DFT results

HgV4O10 (No. 12); r2SCAN+U; elastic stiffness C46 -5.3 GPa
Fe8(AsO4)(PO4)7 (P1), (101) surface; r2SCAN+U; surface formation energy 0.7 J m-2
La5Ta2O12 (No. 12); DFT (r2SCAN); maximum phonon frequency 733 cm-1; phonon band centre 296 cm-1; Debye temperature from the mean lattice vibrational frequency 568 K; largest phonon band gap 23 cm-1; vibrational energy at 0 K 55.1 meV/atom; constant-volume specific heat capacity at 298 K 0.313 kJ/(kg K)
CaCrCuAs2 (No. 119); DFT (r2SCAN); plasma energy 2.98 eV; root-mean-square Fermi velocity 3.98 ×10⁵ m/s; λ × ρ_0 24.4 ×10⁻¹⁶ Ω m²; lowest plasma frequency ω_p 2.86 eV; ω_p,max 3.04 eV; product of bulk resistivity and mean free path (ρ_0λ) along the optimal axis 22.2 ×10⁻¹⁶ Ω m²
amorphous Hf0.49Ti0.29Al0.22O1.89; r2SCAN+rVV10 (remark: a learned potential made the glass); high-frequency dielectric constant ε_∞ 4.41; static dielectric constant 20.5
BiMn2Se4 (No. 63); DFT (r2SCAN); computed fundamental gap including spin–orbit effects 0.00 eV
Hf4PTe5 (No. 12); r2SCAN+rVV10; total DOS at the Fermi energy calculated with SOC 0.27 per eV per atom
Hf6CuAl2 (P-62m); DFT (r2SCAN); elastic stiffness C11 219 GPa; elastic stiffness C12 85.0 GPa; elastic stiffness C13 78.5 GPa; elastic stiffness C33 204 GPa; elastic stiffness C44 84.1 GPa
ordered CdSe0.25S0.75 (No. 160), V_S center, Wyckoff position 3a (0, 0, 0.56); DD-RSH-CAM (remark: further charges may be stable); E(2+/0) - E_VBM 1.47 eV; E_CBM - E(2+/0) 0.76 eV
Ni2Si3 (No. 194); DFT (r2SCAN); V/N 13 Å³ per atom
SrZnOSe (No. 36); DFT (r2SCAN); largest electro-optic tensor element r_ij 1.46 pm/V; maximum electro-optic figure of merit n³r 13.2 pm/V; highest n³r normalized by the relative permittivity in the field direction 1.66 pm/V
Ba2Sn3Bi4 (P-1); r2SCAN+rVV10; imaginary part of the interband dielectric function at 0.5 eV 80; imaginary part of the interband dielectric function at 0.75 eV 42; imaginary part of the interband dielectric function at 1 eV 25; imaginary part of the interband dielectric function at 1.25 eV 19; imaginary part of the interband dielectric function at 1.5 eV 18; imaginary part of the interband dielectric function at 2 eV 16
amorphous Hf52Si32La16 oxide; r2SCAN+rVV10 (remark: a learned potential made the glass); average Hf Born effective charge Z* 4.73 e; average La Born effective charge Z* 4.17 e; average O Born effective charge Z* -2.21 e; average Si Born effective charge Z* 3.43 e
TaOI2 (C2/m), S on O's site; hybrid DFT (HSE06); E(0/-) - E_VBM 1.65 eV; E_CBM - E(0/-) 0.03 eV
Co3NiAs4 (Pm); DFT (r2SCAN); μ_0M_s 0.21 T; electron spin polarisation at ε_F 8 %
Sr4BiI5 (C2/m), self-trapped hole; r2SCAN+rVV10; self-trapping energy E_ST 0.05 eV; E_t − E_v 0.51 eV; lattice distortion energy 0.46 eV
BaNiGa6 (No. 123); DFT (r2SCAN); Ba 5d projected DOS at the Fermi level (states/eV per Ba atom) 0.30; Ni 3d projected DOS at the Fermi level (states/eV per Ni atom) 0.26; Ga 4s projected DOS at the Fermi level (states/eV per Ga atom) 0.030; Ga 4p projected DOS at the Fermi level (states/eV per Ga atom) 0.21
CuAg2Au2Zn (No. 26); DFT (r2SCAN); imaginary part of the interband dielectric function at 3 eV 6.1; imaginary part of the interband dielectric function at 5 eV 4.4
inverse Heusler Fe2CoSi (F-43m); DFT (r2SCAN); near-Fermi-level density of states (DOS, window half-width ≈ 0.4 eV) 0.513 states/eV per atom; spin polarisation near the Fermi level -3.85 %; maximum local spin moment 2.826 μ_B
BaNdAgS3 (No. 63); r2SCAN+rVV10; barycentre of the filled part of the S 3p band referenced to the valence band edge E_v -2.04 eV
spinel MnFe2O4; r2SCAN+U; computed band gap 1.0 eV [expt.: MnFe2O4 (Fd-3m): band gap 1.5 eV (nanostructure, 6 nm, diffuse reflectance)]
TaSi (No. 63); DFT (r2SCAN); V/N 15 Å³ per atom
Fr2OsO3 (P63/mmc); r2SCAN+rVV10; convex hull distance ΔE_hull 50 meV/atom; ρ_calc 6.64 g/cc; E_form (SOC) -1.383 eV atom⁻¹
BaSrAuO3 (No. 12); DFT (r2SCAN); bulk elastic modulus 90 GPa
AlCrNbO6 (No. 102); r2SCAN+U; valence band edge splitting ΔE_v between spin channels 0.18 eV; E_CBM(opposite spin) − E_CBM 1.68 eV
MoO3 (No. 176), H_i center; r2SCAN with HSE06 band edges; E(+/0) - E_VBM 3.30 eV; E_CBM - E(+/0) 1.02 eV
Sr2BiSbO6 (No. 148), at the lattice parameters of Ca2BiSbO6; MS2; onset energy of strong light absorption (abs. coeff. 10/μm) 3.289 eV; reflectivity at 589 nm 15.90 %; refractive index at 589 nm 2.327; absorption index k at 589 nm 0.000; refractive index at 193 nm 2.062; absorption index k at 193 nm 0.977
Ru2RhPt (Pmma); DFT (r2SCAN); imaginary part of the interband dielectric function at 3 eV 19; imaginary part of the interband dielectric function at 5 eV 4.6
Cu3TeS3F (No. 160); DFT (r2SCAN); NLO coefficient d_powder 93.4 pm/V; max. d_SHG (all polarizations parallel) 139 pm/V; Miller's rule coefficient Δ 0.146 pm/V
orthorhombic LaScO3, Mg_La center; r2SCAN with HSE06 band edges; spectral width of the emission at T = 300 K (e⁻ capture, initial q = 0) 0.62 eV
BaMgCdCl6 (P-31c); r2SCAN+rVV10; electron effective mass in the ab plane 0.54 m_0; electron effective mass along the c axis 0.67 m_0
AgVI3 (R-3); r2SCAN+U+rVV10; average Bader volume of Ag 23.6 Å^3; average Bader volume of V 13.6 Å^3; average Bader volume of I 40.9 Å^3